Calculated properties

1. CuZnHgBS4 (I-4): r2SCAN0 mean atomic volume 18 Å3/atom
2. hexagonal Zr2N2Te (P63/mmc): DFT-HSE06 E_f -1.6 eV per atom
3. PtInGa2 (Cmcm): DFT-r2SCAN interband ε_2 at 0.5 eV 36, interband ε_2 at 0.75 eV 34, interband ε_2 at 1 eV 46, interband ε_2 at 1.25 eV 39, interband ε_2 at 1.5 eV 40, interband ε_2 at 2 eV 39
4. tetragonal Ba2YCu2InO7 (P4/mmm): DFT-r2SCAN ⟨μ_spin(Cu)⟩ including induced moments 0.60 μB
5. lithium sulfide (111) [Fm-3m] covered by indium monoselenide (0001) [R3m]: r2SCAN+rVV10 ideal work of separation (W_sep) 0.31 J/m², shortest nearest-neighbour distance across the interface 2.73 Å, interface dipole Δ 0.04 eV
6. rhombohedral Y3IrO6 (R-3), (10-11) surface, terminated by a half layer of Ir, with O and O beneath, from the bulk band edges: DFT-r2SCAN conduction band minimum below the vacuum level 2.6 eV
7. monoclinic Ba3Al2Se6 (C2/c): r2SCAN+rVV10 G-modulus 17.7 GPa, elastic modulus (E) 45.3 GPa, Poisson ratio 0.28, ρ 4.72 g/cm^3, bulk modulus B 33.4 GPa, universal anisotropy index (5G_V/G_R + K_V/K_R − 6) 0.57
8. KYP2O7 (Cmcm), holes: r2SCAN with spin–orbit coupling (S²σ/τ)_max at T = 300 K 13 ×10¹⁰ W/(m K² s), (S²σ/τ)_max at T = 600 K 24 ×10¹⁰ W/(m K² s), (S²σ/τ)_max at T = 900 K 26 ×10¹⁰ W/(m K² s)
9. ScRhAl5 (P4/mmm): DFT-r2SCAN K_0 110 GPa
10. tetragonal MgZr3Cu4 (I4/mmm): DFT-r2SCAN interband ε_2 at 0.5 eV 99, interband ε_2 at 0.75 eV 53, interband ε_2 at 1 eV 29, interband ε_2 at 1.25 eV 20, interband ε_2 at 1.5 eV 16, interband ε_2 at 2 eV 13
11. tetragonal BaNi5InP2 (P4/mmm): DFT-r2SCAN CIE L* 76, a* value -1, yellowness (b*) 7, C* value in CIELAB color space 7
12. tetragonal CsAuI3 perovskite (I4/mmm): r2SCAN+rVV10 mean atomic volume 40 Å3/atom; vs experiment: volume = 41.49 Å³/atom (297 K, diffraction)
13. rhombohedral Fe6ZnInN2 (R-3m): DFT-r2SCAN K_0 159 GPa
14. cubic Cs2LiSb (F-43m): DFT-HSE06 E_f -0.3 eV per atom
15. Ta4NbMo5 (P4/mmm), (110) surface, 6.8 Å film: DFT-PBEsol work function Φ 4.7 eV
16. cubic ordered Mg0.125Cd0.875Te (F-43m): DFT-r2SCAN square root of the 1D mean-square displacement of Mg at 0 K 6.3 pm, square root of the 1D mean-square displacement of Mg at 300 K 14.1 pm, square root of the 1D mean-square displacement of Cd at 0 K 4.8 pm, square root of the 1D mean-square displacement of Cd at 300 K 15.0 pm, square root of the 1D mean-square displacement of Te at 0 K 4.3 pm, square root of the 1D mean-square displacement of Te at 300 K 12.9 pm
17. fct CoPt, +1.2% [110] uniaxial strain: BEEF-vdW softest optical mode frequency at q = 0 (negative if unstable) 143.6 1/cm
18. monoclinic Nd5As2O10Cl (C2/m): DFT-r2SCAN electron–LO-phonon coupling constant α_e 3.52, polaron binding energy for electrons 149 meV, electron polaron mass 1.7 m_e, Frohlich coupling strength for holes 7.79, averaged LO-phonon energy E_LO 40 meV
19. monoclinic ScPt5 (C2/m): DFT-r2SCAN interband ε_2 at 0.5 eV 114, interband ε_2 at 0.75 eV 65, interband ε_2 at 1 eV 47, interband ε_2 at 1.25 eV 37, interband ε_2 at 1.5 eV 33, interband ε_2 at 2 eV 24
20. cubic ZrCoRhIn (F-43m): DFT-r2SCAN reflectivity for light of wavelength 450 nm 48 %, reflectivity for light of wavelength 550 nm 50 %, reflectivity for light of wavelength 633 nm 46 %, reflectivity for light of wavelength 650 nm 46 %
21. orthorhombic yttrium indium oxide (Ibca): DFT-HSE06 calculated minimum direct energy gap 3.62 eV, calculated band gap including spin-orbit coupling 3.62 eV; vs experiment: YInO3 (P63cm): band gap = 3.8 eV (powder, diffuse reflectance edge)
22. tetragonal Sc3Pd2Zn (P4/mmm): TM E_f -0.7 eV per atom
23. ZrSe2 on In2Se3-tet: r2SCAN+rVV10 interface binding energy 12.79 meV/Å², interface spacing 3.441 Å, interface dipole Δ 0.08 eV
24. tetragonal Sr2Cd2SbAsF2 (P4mm): HSE06 with spin-orbit coupling where it matters, averaged at 300 K, over all directions HSE06 mean hole effective mass m_h* 0.45 m_e
25. orthorhombic Nd2Te5 (Cmcm), (010) surface, terminated by 2 Te, with Nd and Te beneath: r2SCAN+rVV10 displacement of surface tellurium atoms away from the middle of the slab 0.01 Å
26. trigonal K3AmSb2O6 (P-3m1): DFT-r2SCAN net magnetization 0.5 μB per atom
27. tetragonal CaZnGa2Al (I-4m2): DFT-r2SCAN volume-normalised absorption cross-section of a small spherical particle in water over 400–700 nm 9.9 μm²/μm³, volume-normalised absorption cross-section of a small spherical particle in water over 700–1350 nm 6.4 μm²/μm³
28. monoclinic K3TlCl6 (P21/c): r2SCAN with spin–orbit coupling r2SCAN+SOC band gap 3.11 eV
29. orthorhombic Cs3TaS4 (Pnma): r2SCAN+rVV10 hole effective mass along the a axis 7.5 m_e, m_h* along b 7.8 m_e, c-axis hole mass m_h,c 46 m_e
30. orthorhombic ordered InP0.2As0.6Sb0.2 (Imm2): GFN1-xTB (tight binding) (remark: without LO-TO splitting) top zone-centre optical mode 325 1/cm
31. YCuOSe (P4/nmm), N on Se's site, in the growth that favours it most: r2SCAN with HSE06 band edges formation energy with the Fermi level at midgap 3.18 eV
32. molybdenum(100) [Im-3m] covered by Zr2Se(100) [Pnnm]: r2SCAN+rVV10 ideal work of separation (W_sep) 2.97 J/m², shortest nearest-neighbour distance across the interface 2.43 Å, Φ(Zr2Se) − Φ(Mo) -0.0208 eV